Simulation summary

formula  symmetry  functional  result  experiment
SbPO4  P2_1/m, no. 11  r²SCAN  ω_max(Γ) without LO-TO splitting 1105 cm⁻¹; position of the strongest Raman peak between 700 and 1400 cm⁻¹ 1055 cm⁻¹; differential Raman cross-section per unit volume of the most intense peak between 700 and 1400 cm⁻¹ 108.4 10⁻⁹ per cm and steradian; total Raman efficiency S_tot in the 700–1400 cm⁻¹ window without LO lines 125.3 10⁻⁹ per cm and steradian; area of the dominant Raman band in the 700–1400 cm⁻¹ window normalised to the whole-spectrum area 13 %  highest zone-centre phonon = 1053 cm⁻¹ (monoclinic layered, powder, 300 K, Raman scattering)
SrZn2N2  P-3m1  r²SCAN+rVV10  ω_max(Γ) without LO-TO splitting 476 cm⁻¹; wavenumber of the most intense Raman band 476 cm⁻¹; Raman efficiency of the most intense line above 50 cm⁻¹ 311.5 10⁻⁹ per cm and steradian; differential Raman cross-section per unit volume summed over all non-LO lines above 50 cm⁻¹ 675.3 10⁻⁹ per cm and steradian; area of the dominant Raman line normalised to that of the whole spectrum 46 %  -
Li3AuN4  P-3m1, no. 164  r²SCAN  ω_max(Γ) without LO-TO splitting 1978 cm⁻¹; minimum optical vibrational frequency 51 cm⁻¹; RMS phonon frequency 628 cm⁻¹  -
Rb3Ga4AsBr12  I23, no. 197  r²SCAN+rVV10  ω_max(Γ) without LO-TO splitting 272 cm⁻¹; position of the strongest Raman peak between 120 and 400 cm⁻¹ 155 cm⁻¹; differential Raman cross-section per unit volume of the most intense peak between 120 and 400 cm⁻¹ 450.1 10⁻⁹ per cm and steradian; total Raman efficiency S_tot in the 120–400 cm⁻¹ window without LO lines 565.7 10⁻⁹ per cm and steradian; area of the dominant Raman band in the 120–400 cm⁻¹ window normalised to the whole-spectrum area 37 %  -
Sr2HgF6  Immm  r²SCAN  ω_max(Γ) without LO-TO splitting 350 cm⁻¹; position of the strongest Raman peak between 120 and 400 cm⁻¹ 350 cm⁻¹; differential Raman cross-section per unit volume of the most intense peak between 120 and 400 cm⁻¹ 32.9 10⁻⁹ per cm and steradian; total Raman efficiency S_tot in the 120–400 cm⁻¹ window without LO lines 105.8 10⁻⁹ per cm and steradian; area of the dominant Raman band in the 120–400 cm⁻¹ window normalised to the whole-spectrum area 22 %  -
BaCu2As2  I4/mmm  r²SCAN  ω_max(Γ) without LO-TO splitting 188 cm⁻¹; minimum optical vibrational frequency -36 cm⁻¹  -
GeClF  P21  r²SCAN+rVV10  ω_max(Γ) without LO-TO splitting 435 cm⁻¹; position of the strongest Raman peak between 120 and 400 cm⁻¹ 295 cm⁻¹; differential Raman cross-section per unit volume of the most intense peak between 120 and 400 cm⁻¹ 540.4 10⁻⁹ per cm and steradian; total Raman efficiency S_tot in the 120–400 cm⁻¹ window without LO lines 878.7 10⁻⁹ per cm and steradian; area of the dominant Raman band in the 120–400 cm⁻¹ window normalised to the whole-spectrum area 39 %  -
KCo2O4H  P-3m1, no. 164  r²SCAN  ω_max(Γ) without LO-TO splitting 1352 cm⁻¹; frequency of the most intense IR-active mode 1308 cm⁻¹; strength of the most intense infrared absorption line normalised to the summed strength of all lines 67 %; IIR of the most intense line 6859 km/mol per formula unit; volume-normalized sum of all IR mode intensities 139.04 km/mol per Å³  -
MoO2(SeO3)  P2_1/m, no. 11  r²SCAN+rVV10  ω_max(Γ) without LO-TO splitting 1021 cm⁻¹; position of the strongest Raman peak between 700 and 1400 cm⁻¹ 762 cm⁻¹; differential Raman cross-section per unit volume of the most intense peak between 700 and 1400 cm⁻¹ 1274.1 10⁻⁹ per cm and steradian; total Raman efficiency S_tot in the 700–1400 cm⁻¹ window without LO lines 2850.0 10⁻⁹ per cm and steradian; area of the dominant Raman band in the 700–1400 cm⁻¹ window normalised to the whole-spectrum area 29 %  -
LaLu2Rh  P4/mmm, no. 123  r²SCAN  ω_max(Γ) without LO-TO splitting 130 cm⁻¹; minimum optical vibrational frequency 58 cm⁻¹; vibrational frequency of lanthanum moving in phase with its own copies 68 cm⁻¹  -
Tl2ThCl6  R-3, no. 148  r²SCAN+rVV10  ω_max(Γ) without LO-TO splitting 305 cm⁻¹; position of the strongest Raman peak between 120 and 400 cm⁻¹ 122 cm⁻¹; differential Raman cross-section per unit volume of the most intense peak between 120 and 400 cm⁻¹ 258.1 10⁻⁹ per cm and steradian; total Raman efficiency S_tot in the 120–400 cm⁻¹ window without LO lines 419.6 10⁻⁹ per cm and steradian; area of the dominant Raman band in the 120–400 cm⁻¹ window normalised to the whole-spectrum area 30 %  -
scheelite SrWO4  I4_1/a, no. 88  r²SCAN  ω_max(Γ) without LO-TO splitting 933 cm⁻¹; position of the strongest Raman peak between 700 and 1400 cm⁻¹ 931 cm⁻¹; differential Raman cross-section per unit volume of the most intense peak between 700 and 1400 cm⁻¹ 241.9 10⁻⁹ per cm and steradian; total Raman efficiency S_tot in the 700–1400 cm⁻¹ window without LO lines 287.7 10⁻⁹ per cm and steradian; area of the dominant Raman band in the 700–1400 cm⁻¹ window normalised to the whole-spectrum area 37 %  highest zone-centre phonon = 921 cm⁻¹ (room-temperature Raman scattering)